B31 MnP; DFT (r2SCAN); maximum integrated spin magnetization within an atomic sphere 2.25 μB; energy of the most stable non-altermagnetic spin configuration with respect to the most stable altermagnetic one -111 meV per magnetic atom [expt.: ordered moment = 1.29 μB (for Mn, roughly, in the ferromagnetic phase)]
zinc selenide (ZnSe) [P4$_{2}$/mnm]; rev-vdW-DF2; energy difference ΔE with respect to the zincblende phase 61.55 meV per atom
CuGe [P213]; DFT-PBEsol; ΔE$_{f}$ 0.2 eV atom⁻¹
rock-salt InN [Fm-3m], at 300 K; DFT (r2SCAN); upper cut-off frequency enclosing 50% of the integrated spectral thermal conductivity κ(ω) for 100 nm grains 125 1/cm; upper cut-off frequency enclosing 90% of the integrated spectral thermal conductivity κ(ω) for 100 nm grains 335 1/cm
barium tungsten oxide (Ba$_{3}$W$_{2}$O$_{9}$) [R$\bar{3}$m], oxygen vacancy (VO), site 18h at 0.16 0.84 0.56, in the growth that favours it most; r2SCAN with HSE06 band edges (remark: further charges may be stable; By its imaginary polar vibration the perfect crystal would distort at 0 K, and these numbers are for the undistorted form); defect formation energy ΔH$_{D}$,q (q = +2, E$_{F}$ = E$_{V}$) -5.35 eV; defect formation energy ΔH$_{D}$,q (q = +1, E$_{F}$ = E$_{V}$) -1.89 eV; defect formation energy ΔH$_{D}$,q (q = 0, E$_{F}$ = E$_{V}$) 2.12 eV
Na4CoAuO5 [Cmcm]; r2SCAN+U; NN Co–O separation 1.75 Å; NN Au–O separation 2.00 Å; NN Na–O separation 2.28 Å
cadmium cobalt oxide (CdCo$_{3}$O$_{4}$) [P$\bar{4}$m2]; DFT (r2SCAN) (remark: not the ground state); lowest zone-center optical phonon frequency (negative if imaginary) 64.26 1/cm
P4$_{2}$/nmc ZrO$_{2}$ (001)/Cmcm Ca$_{3}$VN$_{3}$ (100) stack; r2SCAN+rVV10 with HSE06 band edges; band offset VBM(ZrO$_{2}$) − VBM(Ca$_{3}$VN$_{3}$) -4.37 eV; band offset CBM(ZrO$_{2}$) − CBM(Ca$_{3}$VN$_{3}$) -0.588 eV
Rb3GaSb2 [Ibam]; r2SCAN+rVV10; modulus of rigidity 8.3 GPa; elastic modulus (E) 20.9 GPa; Poisson's ratio ν 0.26; mass density 3.90 g cm⁻³; modulus of hydrostatic compression 14.2 GPa; Ranganathan–Ostoja-Starzewski anisotropy index 0.54
intermetallic LaZr$_{5}$ [P$\bar{6}$m2]; DFT (r2SCAN); ΔE$_{f}$ 0.1 eV atom⁻¹
NaIBr$_{2}$ [R$\bar{3}$m]; hybrid DFT (HSE06); m$_{e}$* 0.43 mₑ
intermetallic Mg$_{6}$Pt$_{5}$Zn [P2/m]; DFT (r2SCAN); mass density 10.44 g cm⁻³; decomposition energy ΔE$_{d}$ (compound minus competing phases) 25 meV per atom; E$_{coh}$ per atom 4.14 eV atom⁻¹; Fermi-level density of states 0.27 per eV per atom
chalcopyrite AgGaS2 [I-42d], S on Ga's site, in the growth that favours it most; r2SCAN with HSE06 band edges; defect formation energy ΔH$_{D}$,q (q = +2, E$_{F}$ = E$_{V}$) 2.14 eV; defect formation energy ΔH$_{D}$,q (q = +1, E$_{F}$ = E$_{V}$) 1.76 eV; defect formation energy ΔH$_{D}$,q (q = 0, E$_{F}$ = E$_{V}$) 2.33 eV; defect formation energy ΔH$_{D}$,q (q = -1, E$_{F}$ = E$_{V}$) 3.45 eV
MgAlO(PO$_{4}$) [P2$_{1}$/c]; DFT (r2SCAN); effective mass of electrons at an angle of 19° to the normal of the (100) plane 0.51 mₑ; effective mass of electrons in the plane perpendicular to that direction 0.50 mₑ
Ti2VCoIr2Al2 [P-4m2]; DFT (r2SCAN); bulk modulus B 200 GPa
cesium plutonium oxide (CsPuO$_{4}$) [P2$_{1}$/c]; r2SCAN+U; energy above the convex hull 0.0 meV per atom; mass density 6.61 g cm⁻³
Al4GaAs5 [Imm2]; DFT-PBEsol; theoretical minimum direct band gap 1.385 eV
lithium thallium chloride (LiTlCl$_{4}$) [C2/m]; r2SCAN+rVV10; average volume per atom 24 Å³/atom
zinc gold fluoride (ZnAu$_{2}$F$_{8}$) [P2$_{1}$/c], hydrogen interstitial ($\mathrm{H_{i}}$); r2SCAN with HSE06 band edges; E$_{ZPL}$ (hole capture, initial charge 0) 2.05 eV; Franck-Condon shift d$_{FC}$ for capture of a hole by a center of charge 0 0.98 eV; mean phonon energy of the q → q + 1 hole-capture transition with q = 0 44 meV; Huang–Rhys factor S (lower bound, hole capture, q = 0) 22.3; classical barrier height E$_{b}$ for nonradiative h⁺ capture at q = 0 0.29 eV; emission peak energy for radiative hole capture in charge state 0 1.07 eV
intermetallic Fe$_{3}$Pt$_{2}$ [I4/mmm]; PBEsol+DMFT at 600 K with a fixed double counting, paramagnetic; E$_{g}$ (DMFT, paramagnetic) 0.0 eV; largest equal-time local moment ⟨m_z²⟩^(1/2) from dynamical mean-field theory (DMFT) 2.90 μB; largest dynamically screened local magnetic moment along a single axis in the paramagnetic phase (DMFT) 2.71 μB
Li7Ni2 [P-31m], on the lattice of Li7Au2; hybrid DFT (HSE06); theoretical bandgap 0.0 eV
calcium copper oxide (CaCu$_{3}$O$_{4}$) [Pm$\bar{3}$n]; DFT (r2SCAN); separation of the two highest valence bands in the VBM spin channel 0.09 eV
SiTe [Cm]; r2SCAN+rVV10 and r2SCAN; dimensionless Fröhlich coupling strength for electrons 0.273; polaronic binding energy of a conduction electron 5.6 meV; polaron mass for electrons 0.44 mₑ; hole Fröhlich coupling constant 0.282; polaron binding energy for holes 6.0 meV; polaron-renormalised hole mass 0.45 mₑ
Ti2NiIr2AuAl2 [P-4m2]; DFT (r2SCAN); EFG V$_{zz}$ (Ti) -1.43 ×10²¹ V/m²; EFG asymmetry parameter η at the Ti site 0.42; Ti NQCC (absolute value) 8.57 MHz; highest Ti NQR frequency 1.80 MHz; EFG V$_{zz}$ (Ni) -4.10 ×10²¹ V/m²; EFG asymmetry parameter η at the Ni site 0.00
K2NaAgF6 [Fm-3m]; hybrid DFT (HSE06) (remark: doubtful: a missing or small moment may come from starting with too little spin, or none); lowest zone-center optical phonon frequency (negative if imaginary) -2140 1/cm
strontium magnesium nitride (SrMg$_{2}$N$_{2}$) [P$\bar{3}$m1], substitutional lithium on the magnesium site (LiMg), in the growth that favours it most; r2SCAN with HSE06 band edges (remark: further charges may be stable); defect formation energy ΔH$_{D}$,q (q = 0, E$_{F}$ = E$_{V}$) 1.50 eV; defect formation energy ΔH$_{D}$,q (q = -1, E$_{F}$ = E$_{V}$) 1.99 eV
ZrTiSe$_{2}$Te$_{2}$ [P3m1], substitutional bromine on the tellurium site (BrTe) (next to 3 Ti), 1 in 8; r2SCAN+D3(BJ); lattice parameter a 3.770 Å; unit cell dimension c 12.82 Å; average nearest-neighbor distance at the 3-coordinate dopant site 2.720 Å; volume change per atom -0.601 %
RbNa2TaSe4 [I-42m]; DFT (r2SCAN); harmonic mean of the directional hole effective masses 1.125 mₑ
ordered SrSe$_{0.25}$S$_{0.75}$ [C2/m], (31$\bar{1}$) face; r2SCAN+rVV10; surface ionization energy 4.8 eV
K5BaI6 [C2/m]; r2SCAN+rVV10; electronic density of states N(E$_{F}$) with SO coupling 0.44 per eV per atom
ZrTi2Si [Cmcm]; DFT (r2SCAN); highest magnetic moment on any atom 0.62 μB; magnetisation μ$_{0M}$ 0.00 T; magnitude of the spin polarization at the Fermi level 0.00 %; lowest energy among non-FM spin configurations, referenced to FM -17 meV per magnetic atom
copper iron selenide (CuFeSe$_{2}$) [P$\bar{4}$2m]; r2SCAN and PBEsol+U; k²_max (thickness-shear mode) 0.6 %; maximum effective transverse piezoelectric stress constant of a clamped thin film 0.24 C/m²; maximum piezoelectric energy-harvesting figure of merit (FOM) 0.4 GPa